Computed values

When triclinic Na2LiNi3O6 [P-1, No. 2] is calculated with r2SCAN+U shifted to the HSE06 gap, the theoretical offset of the absorption onset above the band gap is 0.21 eV, the absorption threshold for vertical transitions at α = 10 μm⁻¹ is 2.67 eV, the direct-transition absorption coefficient α(589 nm) is 0.00 per μm and the photovoltaic efficiency limit of a 0.5 μm film from direct optical transitions is 13.3 %.

When triclinic SrS2O7 [P-1, No. 2] is calculated with r2SCAN meta-GGA, the elastic tensor component C44 is 12.9 GPa, the elastic tensor component C55 is 20.4 GPa, the elastic tensor component C66 is 8.3 GPa, the elastic tensor component C14 is -6.9 GPa, the elastic tensor component C15 is 1.0 GPa and the elastic tensor component C16 is -8.2 GPa.

When tetragonal ScTi2Ru3 [P4/mmm, No. 123] is calculated with r2SCAN meta-GGA, the absorptive part ε2 of the interband dielectric function averaged from 800 to 2500 nm is 13.

When the (100) surface of KTiW3Si8N16 [Amm2] is calculated with r2SCAN meta-GGA, the work function Φ is 0.89 eV.

When cubic CaYAgAl [F-43m, No. 216] is calculated with r2SCAN meta-GGA, the avg. Bader charge (Ca) is 1.32 e, the avg. Bader charge (Y) is 1.49 e, the avg. Bader charge (Ag) is -1.31 e and the avg. Bader charge (Al) is -1.50 e.

When face-centered cubic Au(111) deposited on orthorhombic PbCl2(001) is calculated with r2SCAN+rVV10, the shortest interfacial contact distance is 2.65 Å and the interface dipole barrier is 0.586 eV.

We ran SCAN on tetragonal SnGe4C [I-4m2, No. 119] (under 3 GPa) and found that its volume is 20.0 Å³ per atom.

We ran DD-RSH-CAM on tungsten substituting for tantalum (W_Ta) in orthorhombic LiTaO3 [Pnma, No. 62] and found that its (+/0) level relative to the valence band maximum is 3.73 eV, its (+/0) level's depth below the conduction band minimum is 1.70 eV, its (0/-) level relative to the valence band maximum is 4.63 eV and its (0/-) level's depth below the conduction band minimum is 0.80 eV.

We ran HSE06 hybrid DFT on orthorhombic PdTiO3 [Cmmm, No. 65] and found that its volume is 11.2 Å³ per atom.

When WRuAl [Cmcm] is calculated with r2SCAN meta-GGA, the 5d-projected electron count per W site in the occupied bands is 4.9, the centre of gravity of the occupied W 5d states with respect to the Fermi energy is -3.08 eV, the 4d-projected electron count per Ru site in the occupied bands is 7.5, the centre of gravity of the occupied Ru 4d states with respect to the Fermi energy is -2.63 eV, the 3p-projected electron count per Al site in the occupied bands is 2.1 and the centre of gravity of the occupied Al 3p states with respect to the Fermi energy is -3.83 eV.

When triclinic Ga3AlO6 [P-1, No. 2] is calculated with r2SCAN meta-GGA, the heat capacity per unit mass at room temperature is 0.537 J g⁻¹ K⁻¹.

We ran r2SCAN meta-GGA on tetrataenite (NiFe) (uniaxially strained by +2.25% along [110], zero transverse strain) and found that its net magnetic moment μ is 1.78 Bohr magnetons per atom. When unstrained Fe0.5Ni0.5 (alloy, Fm-3m) is measured, the saturation moment per atom is 1.69 μB (experimental value quoted from Swartzendruber et al.).

When monoclinic C21H17NO [Pc, No. 7] is calculated with r2SCAN+rVV10, the formation enthalpy is -0.05 eV/atom.

We ran r2SCAN+rVV10 on the (102) surface plane of orthorhombic Sc4As3 [Pnma, No. 62] and found that its surface energy γ is 1.34 J/m².

We ran r2SCAN meta-GGA on tetragonal BaCoZn2Ga [P4/mmm, No. 123] and found that its Vzz at the Ga nucleus is -16.8 ×10²¹ V/m², its asymmetry parameter η of the Ga EFG tensor is 0.00, its Ga NQCC (absolute value) is 69.6 MHz and its highest-frequency Ga NQR line is 34.8 MHz.

When the (010) surface plane of orthorhombic DyIr2B2 [Fddd, No. 70] (B-terminated, with DyIr2 beneath) is calculated with r2SCAN meta-GGA, the Δz of surface B (positive away from the slab center) is -0.12 Å.